Calculated properties

r2SCAN predicts that B3 In2 Se3 in P$\bar{1}$, #2 has a bulk modulus of 9 GPa.
r2SCAN gives TaSi in Immm a bulk modulus of 191 GPa.
r2SCAN+U predicts that ordered La$_2$W$_{1.5}$Mo$_{0.5}$O$_7$ in C2/m, #12 has a bulk modulus of 184 GPa.
r2SCAN predicts that SrPd4As2 in P42/mnm has a bulk modulus of 120 GPa.
PET-OMAD-S (machine-learned potential) predicts that Br1 Mg1 Sb1 Te2 in C2/m, #12 has a bulk modulus of 22 GPa.
r2SCAN predicts that AgAu4Zn in C2/m has a bulk modulus of 138 GPa.
r2SCAN gives TiSi2-type RuAl$_2$ a bulk modulus of 184 GPa.
r2SCAN gives Co1 Cu3 Ga6 in P3m1, #156 a bulk modulus of 117 GPa.
PBEsol predicts that rocksalt lead telluride has a bulk modulus of 45 GPa. In the lab, it shows a bulk modulus of 41.3 GPa (cubic, from single-crystal elastic constants).
r2SCAN+rVV10 predicts that Rb$_2$S$_2$ (rubidium disulfide) in Immm, #71 has a bulk modulus of 17 GPa.
r2SCAN predicts that O6 Pt1 Sr2 Te1 in C2/m, #12 has a bulk modulus of 128 GPa.
r2SCAN+rVV10 predicts that Ga1 S3 Te4 Y8 in R$\bar{3}$m, #166 has a bulk modulus of 75 GPa.
r2SCAN predicts that Cr4 Ga1 N2 Zn1 in P$\bar{6}$m2, #187 has a bulk modulus of 142 GPa.
PBEsol gives Co4 Fe1 Mn5 in P4/mmm, #123 a bulk modulus of 228 GPa.
r2SCAN+rVV10 gives Cu5 Rb3 Se5 in P4/nmm, #129 a bulk modulus of 34 GPa.
r2SCAN predicts that Be2 C1 Ga1 Ta3 in Fd$\bar{3}$m, #227 has a bulk modulus of 203 GPa.
r2SCAN predicts that As2 Cs2 Zr1 in Ibam, #72 has a bulk modulus of 20 GPa.
r2SCAN+U gives CoSeO3·2H2O in P21/c a bulk modulus of 52 GPa.
LAK predicts that chalcopyrite zinc germanium phosphide in I$\bar{4}$2d, #122 has a bulk modulus of 78 GPa. Experimentally, ZnGeP2 (I-42d) has a bulk modulus of 79 GPa (energy-dispersive x-ray diffraction in a diamond anvil cell).
r2SCAN gives MnP-type iridium monosilicide in Pnma, #62 a bulk modulus of 228 GPa.
r2SCAN+rVV10 predicts that Bi3 Sc4 Se1 in P4/mmm, #123 has a bulk modulus of 70 GPa.
r2SCAN+rVV10 gives SrYAgS3 in C2/m a bulk modulus of 67 GPa.
r2SCAN predicts that ordered Zr$_2$Ga$_{2.5}$Al$_{0.5}$ in P4/m, #83 has a bulk modulus of 104 GPa.
r2SCAN+rVV10 predicts that Ba1 La3 Sb1 Te3 in P4/mmm, #123 has a bulk modulus of 50 GPa.